## C12H40As2Mn3N8S8 in P-1, No. 2
r²SCAN+rVV10 results
compression modulus: 14 GPa

## MnH10C8O12 in P-1, No. 2
r²SCAN+U+rVV10 results
compression modulus: 32 GPa

## CdPbBaO2Cl2 in Cm, No. 8
DFT-PBEsol results
compression modulus: 38 GPa

## NiMnP2O8 in R3, No. 146
r²SCAN+U results
compression modulus: 133 GPa

## Zn2IrCo in I4/mmm, No. 139
DFT-r2SCAN results
compression modulus: 181 GPa

## InNi2SbO6 in R3, No. 146
DFT-r2SCAN results
compression modulus: 187 GPa

## Be3(PO4)2·2H2O in C2/c, No. 15
DFT-r2SCAN results
compression modulus: 56 GPa

## Ag2MgCaCs2S4 in C222, No. 21
SevenNet-0+D3(BJ) (machine-learned potential) results
compression modulus: 24 GPa

## Mg3Ni2PtIn3 in P-62m
DFT-r2SCAN results
compression modulus: 88 GPa

## Bi2TeI in R-3m, No. 166
r²SCAN+rVV10 results
compression modulus: 22 GPa
experiment: bulk modulus 37 GPa (powder, synchrotron XRD in a diamond anvil cell)

## V4Rh3Pt2 in C2/m
DFT-r2SCAN results
compression modulus: 225 GPa

## CoPt4Zn in P4/mmm
DFT-r2SCAN results
compression modulus: 233 GPa

## Al2Os3Ru3MgSi7 in P-1, No. 2
r²SCAN+rVV10 results
compression modulus: 210 GPa

## Ga2In2N3As in Pm, No. 6
PET-OMAD-S (machine-learned potential) results
compression modulus: 112 GPa

## ZnAgMgLa in F-43m, No. 216
DFT-r2SCAN results
compression modulus: 59 GPa

## CsCl-type AgMg
optB88-vdW results
compression modulus: 68 GPa
experiment: bulk modulus 66.2 GPa (single crystal, 250 K, adiabatic)

## ZnAgRh2Ba4 in P-6m2, No. 187
r²SCAN+rVV10 results
compression modulus: 21 GPa

## Y2SSe2 in R-3m, No. 166
rVV10 results
compression modulus: 35 GPa

## HgNaAsO4 in Cmcm, No. 63
DFT-r2SCAN results
compression modulus: 68 GPa

## AgAu5Pd6 in P2/m, No. 10
DFT-PBEsol results
compression modulus: 185 GPa

## YPdCu4 in P-6m2
DFT-r2SCAN results
compression modulus: 129 GPa

## GaInBa2O5 in Imma, No. 74
DFT-r2SCAN results
compression modulus: 111 GPa

## Cr2Si2O7 in C2/m, No. 12
r²SCAN+U results
compression modulus: 194 GPa

## Ca2CuO3 in Immm
MS2, Reuss's bound, as under hydrostatic pressure results
compression modulus: 117 GPa

## ZnBaSi in I4_1md, No. 109
DFT-r2SCAN results
compression modulus: 47 GPa

## Na3InP2O8 in C2/m, No. 12
DFT-r2SCAN results
compression modulus: 81 GPa

## ZnIr2Nb in I4/mmm, No. 139
DFT-r2SCAN results
compression modulus: 262 GPa

## V2Ca2SrO8 in R-3, No. 148
DFT-r2SCAN results
compression modulus: 99 GPa

## AlLa2Si2 in Immm, No. 71
PET-MAD-S 1.6 (machine-learned potential) results
compression modulus: 64 GPa

## Sc4SbTe3 in I4/mmm, No. 139
r²SCAN+rVV10 results
compression modulus: 70 GPa

## AlYGaSn in Pmmm
MACE-MPA-0 (machine-learned potential) results
compression modulus: 64 GPa

## SnGa3In in P-1, No. 2
DFT-r2SCAN results
compression modulus: 41 GPa